Computed values

formula; symmetry; system; theory; remark; result; measured
La2CoIr4P3; P-4m2; -; r2SCAN + SOC; -; "Co orbital magnetic moment (spin quantization axis along c) 0.062 μB; orbital magnetic moment of cobalt with spins along [110] 0.068 μB"; -
monoclinic Al5Sb2As3; Cm, #8; -; PBEsol; -; electron effective mass m* 0.33 m_e; -
monoclinic CaBi4O9; P2/c, #13; -; G₀W₀@r2SCAN (with r2SCAN's spin-orbit coupling added); -; "calculated spin-orbit-corrected G0W0 minimum direct gap 2.55 eV; lowest direct bandgap relative to the fundamental bandgap (one-shot GW with spin-orbit interaction) 0.26 eV"; -
monoclinic V2O5; C2/m, #12; -; HSE06; -; "calculated direct gap Eg^dir 3.31 eV; bandgap calculated with spin–orbit coupling (SOC) 3.14 eV"; "V2O5 (Pmmn): smallest direct gap 2.3 eV (powder, diffuse reflectance); V2O5 (phase not stated): optical gap 2.2 eV (undoped)"
strontianite (SrCO3); Pnma, #62; -; r2SCAN; -; "mh* along b 1.4 m_e; c-axis hole mass mh,c 1.9 m_e; hole effective mass along [100] 38 m_e"; -
DyYO2S; P3m1; temperature: 300; r2SCAN; -; c-axis phonon thermal conductivity κph at room temperature (Boltzmann transport equation, r²SCAN meta-GGA) 10.45 W/(m·K); -
monoclinic Na2AsS2; C2/m, #12; -; r2SCAN; -; "EFG tensor eigenvalue Vzz for As 14.4 ×10²¹ V/m²; electric field gradient asymmetry η at the arsenic nucleus 0.32; As NQCC (absolute value) 108 MHz; max. NQR freq. (As) 54.9 MHz"; -
SrGa4O7; Pmn21; -; r2SCAN; -; "highest thickness-shear piezoelectric coupling K² 11.0 %; highest transverse thin-film piezoelectric coefficient e31,f 0.53 C/m²; highest piezoelectric harvester figure of merit 2.5 GPa"; -
tetragonal LaMgCoGa2; P4/mmm, #123; -; r2SCAN; -; ρ × λ (worst axis) 114 ×10⁻¹⁶ Ω m²; -
hexagonal TaMoSe4; P-6m2, #187; -; HSE06; -; maximum absolute local magnetic moment on Ta (atomic-sphere integration) 0.36 μB; -
hexagonal Hf6PdGe2; P-62m, #189; -; r2SCAN; -; "Re εr at 633 nm wavelength -1.1; ε2 at 633 nm 25"; -
gamma-Ca2SiO4; -; -; r2SCAN+D3(BJ)-ATM; without LO-TO splitting; highest phonon wavenumber at q = 0 (without LO–TO splitting) 941 cm^-1; -
tetragonal Sc4PdCu3; P4/mmm, #123; -; r2SCAN; -; "G 42.5 GPa; Young's modulus E 112 GPa; Poisson's ratio 0.32; crystal density 5.76 g/cc; B 101 GPa; universal elastic anisotropy (AU) 0.16"; -
YbPdAg4; F-43m; -; MACE-MPA-0 (machine-learned potential); -; mean atomic volume 19.8 Å^3/atom; -
orthorhombic Fe7Co; Pmmm, #47; -; PBEsol+DMFT; -; "highest long-lived on-site d-electron moment in the paramagnetic (PM) phase 1.937 μB; maximum equal-time d-shell moment 2.414 μB"; -
Fm-3m yttrium monoselenide (100) on a R-3m AgScO2(01-12) substrate; -; -; r2SCAN+rVV10; this method failed a lab check: work of separation; work of interfacial separation 1.55 J/m²; -
LiInI4O12; P-1; -; HSE06+D3; -; "lattice parameter along the a axis 4.865 angstrom; b 6.494 angstrom; length of lattice vector c 8.575 angstrom; crystal density 5.055 g/cc; ⟨dNN⟩ 1.833 angstrom; mean layer spacing 8.541 angstrom"; -
Fm-3m copper(110) on an I-42m Cu2ZnSiTe4(110) substrate; -; -; r2SCAN+rVV10; -; "minimum distance across the interface d_min 2.41 angstrom; interface dipole potential step ΔV -0.641 eV"; -
hexagonal Ca7B2; P63/m, #176; -; r2SCAN; -; mean atomic volume 35.2 Å^3/atom; -
monoclinic Ba2Cu2RuO6; C2/m, #12; -; r2SCAN; -; net magnetization 0.00 μB per atom; -
TbOCl; P4/nmm; holes; r2SCAN + SOC; -; "S at carrier concentration 1e+18 cm⁻³ and T = 300 K 626 μV/K; S at carrier concentration 1e+19 cm⁻³ and T = 300 K 431 μV/K; S at carrier concentration 1e+20 cm⁻³ and T = 300 K 258 μV/K; S at carrier concentration 1e+21 cm⁻³ and T = 300 K 137 μV/K"; -
monoclinic NaLiV2Se3S; C2/m, #12; (001) in-plane biaxial strain of +3%, no out-of-plane cell relaxation; r2SCAN+D3(BJ); -; "directionally averaged hole effective mass (harmonic mean) 1.246 m_e; strain-induced change in total energy 15.90 meV/atom; mean in-plane stress (negative in compression) 4.672 GPa"; -
tetragonal ScHfCuZn; P4mm, #99; -; r2SCAN; -; "density of states at the Fermi level with spin-orbit coupling 0.85 per eV per atom; E_coh (SOC) 4.08 eV atom⁻¹"; -
cubic Nb3In; Pm-3n, #223; +1% (110) biaxial strain; LDA (VWN); -; electronic density of states near the Fermi level (within about 0.2 eV) 1.526 states/eV per atom; -